Cr4GaZnS8 in F-43m, no. 216 was studied in r2SCAN meta-GGA, where its site moments (Cr) equals 2.83 μB. CoNi4Pt3 in P4/mmm was studied in r2SCAN meta-GGA, where its site moments (Co) equals 2.09 μB. TiYbSbO6 in P312, no. 149 was studied in r2SCAN meta-GGA, where its site moments (Yb) equals 0.94 μB. NiCa in R-3m, no. 166 was studied in r2SCAN+rVV10, where its site moments (Ni) equals 0.15 μB. InNiNaCl6 in P-31c, no. 163 was studied in r2SCAN+U, where its site moments (Ni) equals 1.69 μB and its site moments (Cl) equals 0.04 μB. In the lab, CaCrO3 (Pnma) shows an ordered moment of 1.2 μB (for Cr, at a low temperature, by neutron diffraction, on a powder). CaCrO3 in P-1 was studied in r2SCAN+U, where its site moments (Cr) equals 1.73 μB. Within r2SCAN meta-GGA, CuLaP in P-6m2, no. 187 is found to have a site moments (La) of 0.20 μB. Within r2SCAN meta-GGA, Ni14MoMg in P4/mmm, no. 123 is found to have a site moments (Mo) of -0.04 μB. AlMnRb2Se4 in Fddd, no. 70 was studied in r2SCAN+rVV10, where its site moments (Mn) equals 3.74 μB and its site moments (Se) equals -0.03 μB. MnCrV6 in Amm2, no. 38 was studied in r2SCAN meta-GGA, where its site moments (Cr) equals -1.42 μB and its site moments (Mn) equals -1.95 μB. TaTiC in P3m1, no. 156 was studied in r2SCAN meta-GGA, where its site moments (Ti) equals 0.14 μB and its site moments (Ta) equals 0.06 μB. Within r2SCAN+rVV10, PuU2Na2Se6 in C2/m, no. 12 is found to have a site moments (U) of 2.35 μB and a site moments (Pu) of 4.83 μB. Pt2PdNi2 in C2/m, no. 12 was studied in r2SCAN meta-GGA, where its site moments (Ni) equals 1.01 μB, its site moments (Pd) equals 0.31 μB and its site moments (Pt) equals 0.39 μB. Experiment gives MnFeAs (P4/nmm) an ordered moment of 0.2 μB (Cu2Sb type, for Fe, M(I) site, mainly Fe). Within r2SCAN meta-GGA, tetragonal MnFeAs in P4/nmm is found to have a site moments (Fe) of 2.78 μB. C6H6Cl2CuN4 in P-1, no. 2 was studied in r2SCAN+rVV10, where its site moments (Cu) equals 0.59 μB. Ca2MnRhO6 in P21/m was studied in r2SCAN+U, where its site moments (Mn) equals 2.76 μB and its site moments (Rh) equals -0.50 μB.